Calculated properties

r2SCAN gives Y4GeO8 in Pnma an average volume per atom of 13.5 Å³ per atom. r2SCAN predicts that ZrCo2Zn in Fm-3m has a density of states at the Fermi energy of 0.42 per eV per atom. r²SCAN with spin–orbit coupling gives conduction electrons in gallium phosphide (GaP) a (PF/τ)_max (300 K) of 22 ×10¹⁰ W/(m K² s), a (PF/τ)_max (600 K) of 77 ×10¹⁰ W/(m K² s) and a (PF/τ)_max (900 K) of 150 ×10¹⁰ W/(m K² s). PET-OMAD-S (machine-learned potential) gives ordered Sr0.5Ca0.5HfN2 in P4mm ((001)-plane biaxial strain: +1.6%, cell clamped out of plane) a strain energy of 6.866 meV per atom and a mean in-plane stress (negative in compression) of 4.214 GPa. TM gives a neutral Ni-on-Fe antisite defect (next to 3 Co, 4 Fe, 3 Ni and 2 Pd) in Fe6Co2PdNi3 in P2/m (24 atoms/cell) a DOS within ~0.4 eV of E_F of 0.817 states/eV per atom, a spin polarization P close to the Fermi level of -51.43 %, a total spin moment per cell of 40.89 μB and a highest spin magnetic moment among all atomic sites of 2.733 μB. GW (G0W0 from r²SCAN) gives barium ditelluride (BaTe2) in I4/mcm a calculated energy band gap of 1.57 eV. r²SCAN with spin–orbit coupling predicts that holes in anti-K2NiF4-type Ca4As2O has a Seebeck coefficient S at T = 600 K and doping concentration 1e+18 cm⁻³ of 591 uV/K, a Seebeck coefficient S at T = 600 K and doping concentration 1e+19 cm⁻³ of 394 uV/K, a Seebeck coefficient S at T = 600 K and doping concentration 1e+20 cm⁻³ of 210 uV/K and a Seebeck coefficient S at T = 600 K and doping concentration 1e+21 cm⁻³ of 86 uV/K. r2SCAN predicts that CaTiSiO5 in C2/c has a c_V(298 K) of 0.710 J/g·K. GW (G0W0 from r²SCAN) gives chalcopyrite AgGaS2 in I-42d a calculated E_g^dir of 2.35 eV, a QP weight at the VBM of 0.77, a quasiparticle renormalization factor Z at the CBM of 0.80, a calculated band gap in the presence of spin-orbit coupling of 2.34 eV and a calculated smallest direct gap including spin–orbit coupling (SOC) of 2.34 eV. In experiments on it, the band gap is 2.56 eV and the band gap is 2.73 eV. r²SCAN+rVV10 gives Ba2Te3 in I4_1/amd an electric field gradient V_zz at Ba of 5.31 ×10²¹ V/m², a Ba-site field-gradient asymmetry parameter of 0.78, a Ba quadrupolar coupling constant C_Q (absolute value) of 30.3 MHz and a highest Ba NQR frequency of 16.6 MHz. r²SCAN+rVV10 predicts that AcBrClF in R3m (at 600 K) has an a-axis κ_ph within one 100 nm crystallite of 1.3 W/(m K), an intragrain lattice thermal conductivity along b for a grain size of 100 nm of 1.3 W/(m K) and a c-axis κ_ph within one 100 nm crystallite of 0.26 W/(m K). r²SCAN+rVV10 gives C20H20AsF6O4S8 in P-1 an average volume per atom of 11.0 Å³ per atom. r2SCAN gives Mg2MnIr5B2 in P4/mbm a modulus of rigidity (G) of 115 GPa and a Young's modulus (Y) of 294 GPa. r2SCAN predicts that Y3CmS6 in P2_1/m has a calculated energy band gap of 1.49 eV. r²SCAN+rVV10 predicts that Pm-3m ScAl3(100) on I-42m Cu2CdSnS4(001) has a shortest nearest-neighbour distance across the interface of 2.60 Å and an interfacial dipole of -0.684 eV. TASK gives CZTS (Cu2ZnSnS4) in Pmn2_1 a calculated widest gap in the density of states around E_F of 1.141 eV and a calculated occupied-unoccupied gap of 0.786 eV. HSE06 predicts that In6Se7 in P2_1/m has a calculated energy band gap of 0.31 eV. In experiments on it, the band gap is 0.77 eV (20 K, microtransmittance). r2SCAN predicts that BaMgAl2Sn in Imm2 has a density of states at the Fermi energy of 0.25 per eV per atom. HSE06 gives the (001) surface of Ag2SO3 in P21/c (ending in O over Ag, from the bulk band edges) a surface electron affinity (EA) of 3.31 eV. r²SCAN+rVV10 predicts that C10H12Cl2N2Si in C2/c has an elastic tensor component C11 of 24.5 GPa, an elastic tensor component C12 of 14.9 GPa, an elastic tensor component C13 of 9.1 GPa, an elastic tensor component C22 of 18.3 GPa, an elastic tensor component C23 of 11.4 GPa and an elastic tensor component C33 of 16.0 GPa. vdW-DF-cx predicts that ordered Hf0.5Zr0.25Ti0.25N in Pmmm has a DOS within ~0.2 eV of E_F of 0.354 states/eV per atom. PBEsol gives Zn3STe2 in C222 (ordered, space group P2) an energy relative to the ordered C222 structure of -0.050 meV per atom. r²SCAN+rVV10 gives LiAg2AsSe4 in I-4 a calculated energy band gap of 0.71 eV. r²SCAN+U predicts that ScAlCr2O6 in R3 (T/K = 600) has a third-order anharmonic force in classically sampled thermal configurations as a percent of the harmonic force of 18, a percent 4-phonon contribution to τ⁻¹ of heat-carrying phonons of 4 and a coherences' conductivity κ_C as a percentage of total lattice thermal conductivity of 6. HSE06 with spin–orbit coupling gives holes in AgZn2GaSe4 in I-42m a maximum power factor divided by relaxation time at room temperature with a Seebeck coefficient magnitude of at least 100 μV/K of 7.6 ×10¹⁰ W/(m K² s). r2SCAN predicts that Hg2Pd3 in C2/m has a Debye temperature from elastic constants of 193.3 K. r²SCAN+U+rVV10 gives ZnMn5Cl12 in C2/m a magnetic polarization J of 0.14 T. TASK gives Ba3SnS4O in R3m an electron effective mass of 0.93 m0. r2SCAN predicts that manganese tetraboride (MnB4) in Pnnm has a Mn-projected mean phonon frequency of 335 cm-1 and a B-projected mean phonon frequency of 640 cm-1. HSE06+D3(BJ) predicts that AuAsSe4 in P-1 (remark: doubtful) has an electron effective mass of 0.42 m0. r²SCAN+rVV10 gives mercury indium selenide (HgIn2Se4) in Fd-3m a density of 6.67 g/cc, a decomposition energy (negative if stable) of 6 meV per atom and a cohesion energy of 2.98 eV/atom. Experiment gives HgIn2Se4 (defect chalcopyrite, I-4) a density of 6.3 g/cm³. PBEsol+DMFT gives Zr3RuAl3Sn2 in P-62m a maximum PM-phase persistent d-shell moment of 0.079 μB, a largest unscreened (instantaneous) d-shell local moment of 1.443 μB and a quasiparticle mass enhancement factor m*/m_b of 1.016.